{"formula": "VAg₂BaSe₃S", "sg": "P1, no. 1", "xc": "r2SCAN+rVV10", "ratio of bulk to shear moduli (K/G)": 2.74, "longitudinal speed of sound [km s⁻¹]": 3.32, "S-wave velocity V_S [km s⁻¹]": 1.64, "v_m [km s⁻¹]": 1.84, "Debye characteristic temperature [K]": 187, "minimum lattice thermal conductivity κ_min [W m⁻¹ K⁻¹]": 0.43}
{"formula": "RhNi₂Ti₃", "sg": "P2/m, no. 10", "xc": "r²SCAN", "remark": "metallic, and in good metals electrons carry most of the heat", "ratio of bulk to shear moduli (K/G)": 3.41, "longitudinal speed of sound [km s⁻¹]": 5.81, "S-wave velocity V_S [km s⁻¹]": 2.67, "v_m [km s⁻¹]": 3.01, "Debye characteristic temperature [K]": 373, "minimum lattice thermal conductivity κ_min [W m⁻¹ K⁻¹]": 1.1}
{"formula": "KVO₆HP", "sg": "Pbca, no. 61", "xc": "r²SCAN", "ratio of bulk to shear moduli (K/G)": 1.95, "longitudinal speed of sound [km s⁻¹]": 4.35, "S-wave velocity V_S [km s⁻¹]": 2.40, "v_m [km s⁻¹]": 2.67, "Debye characteristic temperature [K]": 338, "minimum lattice thermal conductivity κ_min [W m⁻¹ K⁻¹]": 0.92}
{"formula": "Al₃ZnAg₄Sr₂", "sg": "P4̄m2, no. 115", "xc": "r²SCAN", "remark": "metallic, and in good metals electrons carry most of the heat", "ratio of bulk to shear moduli (K/G)": 3.39, "longitudinal speed of sound [km s⁻¹]": 3.89, "S-wave velocity V_S [km s⁻¹]": 1.79, "v_m [km s⁻¹]": 2.02, "Debye characteristic temperature [K]": 215, "minimum lattice thermal conductivity κ_min [W m⁻¹ K⁻¹]": 0.53}
{"formula": "Mn₂YC₂", "sg": "Fddd, no. 70", "xc": "r²SCAN", "remark": "metallic, and in good metals electrons carry most of the heat", "ratio of bulk to shear moduli (K/G)": 1.79, "longitudinal speed of sound [km s⁻¹]": 6.15, "S-wave velocity V_S [km s⁻¹]": 3.48, "v_m [km s⁻¹]": 3.87, "Debye characteristic temperature [K]": 504, "minimum lattice thermal conductivity κ_min [W m⁻¹ K⁻¹]": 1.4}
{"formula": "CuCNH₂S₂", "sg": "P2₁2₁2₁, no. 19", "xc": "r²SCAN", "ratio of bulk to shear moduli (K/G)": 1.73, "longitudinal speed of sound [km s⁻¹]": 4.45, "S-wave velocity V_S [km s⁻¹]": 2.54, "v_m [km s⁻¹]": 2.83, "Debye characteristic temperature [K]": 355, "minimum lattice thermal conductivity κ_min [W m⁻¹ K⁻¹]": 0.94}
{"formula": "GaMg₂Sr₂", "sg": "C2/c, no. 15", "xc": "r²SCAN", "remark": "metallic, and in good metals electrons carry most of the heat", "ratio of bulk to shear moduli (K/G)": 1.70, "longitudinal speed of sound [km s⁻¹]": 3.96, "S-wave velocity V_S [km s⁻¹]": 2.27, "v_m [km s⁻¹]": 2.53, "Debye characteristic temperature [K]": 239, "minimum lattice thermal conductivity κ_min [W m⁻¹ K⁻¹]": 0.48}
{"formula": "ZnCo₂MnN", "sg": "P4/mmm, no. 123", "xc": "r²SCAN", "remark": "metallic, and in good metals electrons carry most of the heat", "ratio of bulk to shear moduli (K/G)": 2.04, "longitudinal speed of sound [km s⁻¹]": 6.20, "S-wave velocity V_S [km s⁻¹]": 3.37, "v_m [km s⁻¹]": 3.76, "Debye characteristic temperature [K]": 505, "minimum lattice thermal conductivity κ_min [W m⁻¹ K⁻¹]": 1.5}
{"formula": "SnMoNb₁₄", "sg": "P4/mmm, no. 123", "xc": "r²SCAN", "remark": "metallic, and in good metals electrons carry most of the heat", "ratio of bulk to shear moduli (K/G)": 6.75, "longitudinal speed of sound [km s⁻¹]": 4.91, "S-wave velocity V_S [km s⁻¹]": 1.73, "v_m [km s⁻¹]": 1.96, "Debye characteristic temperature [K]": 223, "minimum lattice thermal conductivity κ_min [W m⁻¹ K⁻¹]": 0.68}
{"formula": "B20 MnSi", "sg": "P213", "xc": "r²SCAN", "remark": "metallic, and in good metals electrons carry most of the heat", "ratio of bulk to shear moduli (K/G)": 1.78, "longitudinal speed of sound [km s⁻¹]": 7.54, "S-wave velocity V_S [km s⁻¹]": 4.27, "v_m [km s⁻¹]": 4.75, "Debye characteristic temperature [K]": 620, "minimum lattice thermal conductivity κ_min [W m⁻¹ K⁻¹]": 1.7, "observed": "Debye temperature 660 K (single crystal, from elastic constants, from measured low-temperature elastic constants)"}
{"formula": "Ga₂MnSe₂S₂", "sg": "C2, no. 5", "xc": "r²SCAN", "ratio of bulk to shear moduli (K/G)": 1.83, "longitudinal speed of sound [km s⁻¹]": 4.16, "S-wave velocity V_S [km s⁻¹]": 2.34, "v_m [km s⁻¹]": 2.60, "Debye characteristic temperature [K]": 270, "minimum lattice thermal conductivity κ_min [W m⁻¹ K⁻¹]": 0.60}
{"formula": "PrAs", "sg": "Fm-3m", "xc": "r2SCAN+rVV10", "remark": "metallic, and in good metals electrons carry most of the heat", "ratio of bulk to shear moduli (K/G)": 1.50, "longitudinal speed of sound [km s⁻¹]": 4.71, "S-wave velocity V_S [km s⁻¹]": 2.80, "v_m [km s⁻¹]": 3.10, "Debye characteristic temperature [K]": 304, "minimum lattice thermal conductivity κ_min [W m⁻¹ K⁻¹]": 0.62}
{"formula": "Ir₃Ba₂As₄", "sg": "Fmmm, no. 69", "xc": "r²SCAN", "remark": "metallic, and in good metals electrons carry most of the heat", "ratio of bulk to shear moduli (K/G)": 2.20, "longitudinal speed of sound [km s⁻¹]": 3.01, "S-wave velocity V_S [km s⁻¹]": 1.60, "v_m [km s⁻¹]": 1.79, "Debye characteristic temperature [K]": 185, "minimum lattice thermal conductivity κ_min [W m⁻¹ K⁻¹]": 0.42}
{"formula": "PtVNb₂", "sg": "P4₂/mmc, no. 131", "xc": "r²SCAN", "remark": "metallic, and in good metals electrons carry most of the heat", "ratio of bulk to shear moduli (K/G)": 2.04, "longitudinal speed of sound [km s⁻¹]": 5.52, "S-wave velocity V_S [km s⁻¹]": 3.00, "v_m [km s⁻¹]": 3.35, "Debye characteristic temperature [K]": 393, "minimum lattice thermal conductivity κ_min [W m⁻¹ K⁻¹]": 0.99}
{"formula": "Ga₆Ba₄O₁₂S", "sg": "I4̄3m, no. 217", "xc": "r²SCAN", "ratio of bulk to shear moduli (K/G)": 2.98, "longitudinal speed of sound [km s⁻¹]": 5.12, "S-wave velocity V_S [km s⁻¹]": 2.47, "v_m [km s⁻¹]": 2.77, "Debye characteristic temperature [K]": 304, "minimum lattice thermal conductivity κ_min [W m⁻¹ K⁻¹]": 0.76}
{"formula": "Zr₂Ba₃S₆", "sg": "R3̄c, no. 167", "xc": "r2SCAN+rVV10", "remark": "metallic, and in good metals electrons carry most of the heat", "ratio of bulk to shear moduli (K/G)": 1.75, "longitudinal speed of sound [km s⁻¹]": 4.78, "S-wave velocity V_S [km s⁻¹]": 2.72, "v_m [km s⁻¹]": 3.03, "Debye characteristic temperature [K]": 306, "minimum lattice thermal conductivity κ_min [W m⁻¹ K⁻¹]": 0.66}
{"formula": "InAu₃Mg₅", "sg": "P6₃/mcm, no. 193", "xc": "r²SCAN", "remark": "metallic, and in good metals electrons carry most of the heat", "ratio of bulk to shear moduli (K/G)": 4.09, "longitudinal speed of sound [km s⁻¹]": 3.45, "S-wave velocity V_S [km s⁻¹]": 1.48, "v_m [km s⁻¹]": 1.67, "Debye characteristic temperature [K]": 187, "minimum lattice thermal conductivity κ_min [W m⁻¹ K⁻¹]": 0.50}
{"formula": "CoAgS₂", "sg": "R3̄m, no. 166", "xc": "r²SCAN", "ratio of bulk to shear moduli (K/G)": 2.97, "longitudinal speed of sound [km s⁻¹]": 5.10, "S-wave velocity V_S [km s⁻¹]": 2.46, "v_m [km s⁻¹]": 2.76, "Debye characteristic temperature [K]": 319, "minimum lattice thermal conductivity κ_min [W m⁻¹ K⁻¹]": 0.84}
{"formula": "Ir₄SrB₄", "sg": "P4₂/n, no. 86", "xc": "r²SCAN", "remark": "metallic, and in good metals electrons carry most of the heat", "ratio of bulk to shear moduli (K/G)": 2.66, "longitudinal speed of sound [km s⁻¹]": 5.20, "S-wave velocity V_S [km s⁻¹]": 2.60, "v_m [km s⁻¹]": 2.92, "Debye characteristic temperature [K]": 369, "minimum lattice thermal conductivity κ_min [W m⁻¹ K⁻¹]": 1.0}
{"formula": "Zn₂P₂O₇", "sg": "P1̄, no. 2", "xc": "r²SCAN", "ratio of bulk to shear moduli (K/G)": 1.98, "longitudinal speed of sound [km s⁻¹]": 6.08, "S-wave velocity V_S [km s⁻¹]": 3.34, "v_m [km s⁻¹]": 3.72, "Debye characteristic temperature [K]": 498, "minimum lattice thermal conductivity κ_min [W m⁻¹ K⁻¹]": 1.4}
{"formula": "LaPTe", "sg": "Pnma, no. 62", "xc": "r2SCAN+rVV10", "ratio of bulk to shear moduli (K/G)": 1.68, "longitudinal speed of sound [km s⁻¹]": 4.08, "S-wave velocity V_S [km s⁻¹]": 2.35, "v_m [km s⁻¹]": 2.61, "Debye characteristic temperature [K]": 255, "minimum lattice thermal conductivity κ_min [W m⁻¹ K⁻¹]": 0.53}
{"formula": "Y₅Te₆", "sg": "C2/m, no. 12", "xc": "r2SCAN+rVV10", "remark": "metallic, and in good metals electrons carry most of the heat", "ratio of bulk to shear moduli (K/G)": 1.63, "longitudinal speed of sound [km s⁻¹]": 4.02, "S-wave velocity V_S [km s⁻¹]": 2.34, "v_m [km s⁻¹]": 2.59, "Debye characteristic temperature [K]": 246, "minimum lattice thermal conductivity κ_min [W m⁻¹ K⁻¹]": 0.49}
{"formula": "AlMgAg₂Se₄", "sg": "I4̄, no. 82", "xc": "r2SCAN+rVV10", "remark": "metallic, and in good metals electrons carry most of the heat", "ratio of bulk to shear moduli (K/G)": 5.92, "longitudinal speed of sound [km s⁻¹]": 3.78, "S-wave velocity V_S [km s⁻¹]": 1.40, "v_m [km s⁻¹]": 1.59, "Debye characteristic temperature [K]": 162, "minimum lattice thermal conductivity κ_min [W m⁻¹ K⁻¹]": 0.43}
{"formula": "Ti₃MgLa₂Ca₂O₁₂", "sg": "P1, no. 1", "xc": "r²SCAN", "ratio of bulk to shear moduli (K/G)": 1.73, "longitudinal speed of sound [km s⁻¹]": 7.45, "S-wave velocity V_S [km s⁻¹]": 4.26, "v_m [km s⁻¹]": 4.73, "Debye characteristic temperature [K]": 620, "minimum lattice thermal conductivity κ_min [W m⁻¹ K⁻¹]": 1.7}
{"formula": "AuAgMg", "sg": "Cmcm, no. 63", "xc": "r²SCAN", "remark": "metallic, and in good metals electrons carry most of the heat", "ratio of bulk to shear moduli (K/G)": 3.09, "longitudinal speed of sound [km s⁻¹]": 3.65, "S-wave velocity V_S [km s⁻¹]": 1.74, "v_m [km s⁻¹]": 1.95, "Debye characteristic temperature [K]": 225, "minimum lattice thermal conductivity κ_min [W m⁻¹ K⁻¹]": 0.59}
{"formula": "In₂SrBa₂Sb₄", "sg": "C2/m, no. 12", "xc": "r2SCAN+rVV10", "remark": "metallic, and in good metals electrons carry most of the heat", "ratio of bulk to shear moduli (K/G)": 2.08, "longitudinal speed of sound [km s⁻¹]": 3.16, "S-wave velocity V_S [km s⁻¹]": 1.71, "v_m [km s⁻¹]": 1.91, "Debye characteristic temperature [K]": 174, "minimum lattice thermal conductivity κ_min [W m⁻¹ K⁻¹]": 0.34}
{"formula": "Sn₂Cu₂Eu", "sg": "C2/m, no. 12", "xc": "r²SCAN", "remark": "metallic, and in good metals electrons carry most of the heat", "ratio of bulk to shear moduli (K/G)": 1.99, "longitudinal speed of sound [km s⁻¹]": 3.82, "S-wave velocity V_S [km s⁻¹]": 2.10, "v_m [km s⁻¹]": 2.34, "Debye characteristic temperature [K]": 250, "minimum lattice thermal conductivity κ_min [W m⁻¹ K⁻¹]": 0.58}
{"formula": "Zn₇PdSr₂", "sg": "P4̄m2, no. 115", "xc": "r²SCAN", "remark": "metallic, and in good metals electrons carry most of the heat", "ratio of bulk to shear moduli (K/G)": 3.27, "longitudinal speed of sound [km s⁻¹]": 3.70, "S-wave velocity V_S [km s⁻¹]": 1.72, "v_m [km s⁻¹]": 1.94, "Debye characteristic temperature [K]": 213, "minimum lattice thermal conductivity κ_min [W m⁻¹ K⁻¹]": 0.54}
{"formula": "MoGaCa₂O₆", "sg": "P2₁/c, no. 14", "xc": "r2SCAN+U", "ratio of bulk to shear moduli (K/G)": 2.07, "longitudinal speed of sound [km s⁻¹]": 7.67, "S-wave velocity V_S [km s⁻¹]": 4.16, "v_m [km s⁻¹]": 4.64, "Debye characteristic temperature [K]": 615, "minimum lattice thermal conductivity κ_min [W m⁻¹ K⁻¹]": 1.8}
{"formula": "NiCu3", "sg": "Pnma", "xc": "r²SCAN", "remark": "metallic, and in good metals electrons carry most of the heat", "ratio of bulk to shear moduli (K/G)": 2.82, "longitudinal speed of sound [km s⁻¹]": 5.33, "S-wave velocity V_S [km s⁻¹]": 2.62, "v_m [km s⁻¹]": 2.94, "Debye characteristic temperature [K]": 392, "minimum lattice thermal conductivity κ_min [W m⁻¹ K⁻¹]": 1.2}
{"formula": "Ni5PdB2", "sg": "Immm", "xc": "r²SCAN", "remark": "metallic, and in good metals electrons carry most of the heat", "ratio of bulk to shear moduli (K/G)": 2.94, "longitudinal speed of sound [km s⁻¹]": 6.06, "S-wave velocity V_S [km s⁻¹]": 2.93, "v_m [km s⁻¹]": 3.29, "Debye characteristic temperature [K]": 453, "minimum lattice thermal conductivity κ_min [W m⁻¹ K⁻¹]": 1.4}
{"formula": "Ti2MnIr2AuGa2", "sg": "Pmm2", "xc": "r²SCAN", "remark": "metallic, and in good metals electrons carry most of the heat", "ratio of bulk to shear moduli (K/G)": 2.56, "longitudinal speed of sound [km s⁻¹]": 4.43, "S-wave velocity V_S [km s⁻¹]": 2.24, "v_m [km s⁻¹]": 2.52, "Debye characteristic temperature [K]": 305, "minimum lattice thermal conductivity κ_min [W m⁻¹ K⁻¹]": 0.82}